Simulation summary

At the r2SCAN level, Hf2CuIn (space group I4/mmm) shows a Hf 5d orbital occupancy per atom of 3.1, an occupied Hf 5d band center relative to the Fermi level of -1.75 eV, a Cu 3d orbital occupancy per atom of 9.7, an occupied Cu 3d band center relative to the Fermi level of -3.57 eV, an In 5s orbital occupancy per atom of 1.1 and an occupied In 5s band center relative to the Fermi level of -6.63 eV.

At the PBEsol level, HfZr2 (space group P6/mmm) (biaxially strained by -1.5% in the (0001) plane) shows a cell volume per atom of 21.3 A^3/atom.

At the r2SCAN level, ZrNiGe (space group Pnma) shows a DOS at the Fermi level of 0.17 per eV per atom.

At the r²SCAN+rVV10 level, a bilayer with InOCl on top of PtO2 shows a binding energy per unit area of 11.2 meV/Å², a van der Waals gap of 2.92 Å and an interface dipole barrier of -0.0542 eV.

At the r²SCAN+rVV10 level, FrKTe5 (space group Cm) shows a principal EFG component V_zz at the Fr site of -11.2 ×10²¹ V/m², a η of the EFG at Fr of 0.20, a principal EFG component V_zz at the K site of -0.67 ×10²¹ V/m², a η of the EFG at K of 0.08, a K NQCC (absolute value) of 0.973 MHz and a max. NQR freq. (K) of 0.487 MHz.

According to HSE06, BaMoPO6 (space group P312) (remark: not the ground state; without LO-TO splitting) has a highest Γ-point phonon frequency of 814 cm^-1.

At the r²SCAN+D3(BJ) level, SeO3 (space group P-42_1c) shows a length of lattice vector a of 9.600 Å, a c-axis lattice parameter of 5.073 Å, a ρ of 3.608 g/cm³, an average distance from each atom to its closest neighbor of 1.642 Å, a d_min(Se–first shell) of 1.588 Å and a longest Se–neighbour distance in the first coordination sphere of 1.593 Å. Experimentally, it has a = 9.636, c = 5.28 Å (diffraction) and a density of 3.44 g/cm³ (tetragonal, 298 K).

At the r2SCAN level, RbHfO3 (space group Pm-3m) shows an incompressibility of 146 GPa.

At the r²SCAN+U+rVV10 level, HgCoBr4 (space group P-42c) shows a DOS effective mass m_d* of the conduction band of 0.19 m_e, a N_C (300 K) of 2.1e+18 per cm³, an E(next same-spin CB) − E(lowest CB) of 0.75 eV, an energy separation to the opposite-spin conduction band minimum of 0.10 eV, an effective mass of holes of 1.6 m_e and a m*_DOS,h of 1.1 m_e.

At the r2SCAN level, Mg8Sn (space group I4/mmm) shows an average Bader volume of Mg of 18.4 Å³ and an average Bader volume of Sn of 55.6 Å³.

At the r²SCAN+rVV10 level, Tl3Sc3NpSe8 (space group R-3m) shows a formation energy relative to the convex hull of 18 meV atom⁻¹, a cohesive energy of the solid of 4.56 eV per atom and a ρ of 6.46 g/cm³.

According to r²SCAN+D3(BJ), TiSe2 (space group R-3m) (biaxially strained by +2.4% in the (0001) plane) has a Fermi-surface average of v_F of 2.838 10⁵ m/s, an E(ε) − E(0) of 10.36 meV atom⁻¹ and a mean in-plane stress (negative in compression) of 3.075 GPa.

According to r2SCAN, YHfNi (space group P4/nmm) has a principal EFG component V_zz at the Ni site of -2.29 ×10²¹ V/m², a η of the EFG at Ni of 0.00, a Ni NQCC (absolute value) of 8.96 MHz and a max. NQR freq. (Ni) of 4.48 MHz.

According to PBEsol on HSE06 bands + spin-orbit coupling, free holes in α-quartz GeO2 (space group P3_121) (remark: At their thermal speed the carriers would travel less than 0.5 nm between collisions, so transport in bands, which the calculation assumes, doesn't hold) has a drift mobility μ_a along a at T = 300 K of 0.34 cm²/(V s) and a drift mobility μ_c along c at T = 300 K of 1.1 cm²/(V s).

According to r2SCAN, Hf3Ta2C4 (space group P-3m1) has an incompressibility of 254 GPa.

According to r2SCAN, SrPt2Al2 (space group P4/nmm) has a cell volume per atom of 19.7 A^3/atom.